crystal, space group, case, functional, remark, computed electronic band gap [eV], expt.
PbBiF₅, No. 1, -, HSE06, -, 5.74, -
Pb(AsF₆)₂, No. 115, -, r2SCAN+rVV10, -, 6.14, -
CaScMo₂O₈, No. 82, -, HSE06, -, 1.81, -
Mg8AuSn2, Immm, -, r²SCAN, -, 0.00, -
antifluorite K₂S, -, -, r2SCAN0, -, 4.18, -
CrAsS₄, -, nanosheet, PBEsol, -, 0.00, -
Fe2Mo3O8, P63mc, on the r2SCAN+U structure, PBE0, -, 2.73, "band gap = 1.08 eV (300 K, ellipsometry)"
YAg2ScSe4, P2/m, -, HSE06, -, 2.08, -
KCu₃S₂, No. 12, -, LDA, -, 0.47, "band gap = 1.46 eV (powder, UV-vis absorption)"
Li2AuSiO4, C2/c, -, r²SCAN, -, 0.77, -
Na₃Pm₂HoSe₆, No. 12, -, HSE06, 4f levels left out, 2.56, -
AgCu, No. 166, -, HSE06, -, 0.00, -